{"compound": "AgAl", "space_group": "R-3m, no. 166", "method": "PET-OMAD-S (machine-learned potential)", "volume [Å³ per atom]": 16.3, "experiment": "volume = 17.18 Å³/atom (diffraction)"}
{"compound": "RaZrO3", "space_group": "Pm-3m, no. 221", "method": "r²SCAN+rVV10", "formation energy [eV per atom]": -3.60}
{"compound": "CaRh6SiP3", "space_group": "P-6m2, no. 187", "method": "PBEsol with the coupling to phonons", "Sommerfeld coefficient γ [mJ/(mol K²)]": 14.72}
{"compound": "silicon carbide", "space_group": "P3m1, no. 156", "system": "(0001) plane strained biaxially by -0.75%", "method": "DFT-PBE", "energy relative to the unstrained cell [meV/atom]": 2.192, "mean in-plane stress, positive in tension [GPa]": -4.165}
{"compound": "SrCu4P3", "space_group": "P4/mmm, no. 123", "method": "DFT (r2SCAN)", "density [g/cm³]": 5.89, "energy above competing phases [meV/atom]": 9, "cohesive energy [eV/atom]": 3.90, "states at Fermi level [per eV per atom]": 0.27}
{"compound": "CaSn2Ge2", "space_group": "P-3m1, no. 164", "method": "DFT-PBEsol", "volume [Å³ per atom]": 25.4}
{"compound": "rock-salt indium(III) nitride", "space_group": "Fm-3m, no. 225", "method": "DFT-PBEsol", "remark": "without LO-TO splitting", "highest zone-center phonon frequency [cm⁻¹]": 277, "experiment": "InN (F-43m): highest zone-centre phonon = 457 cm⁻¹ (film, Raman scattering)"}
{"compound": "BeGeF4", "space_group": "P21, no. 4", "method": "r²SCAN+rVV10", "density [g/cm³]": 3.15, "cohesive energy [eV/atom]": 4.75}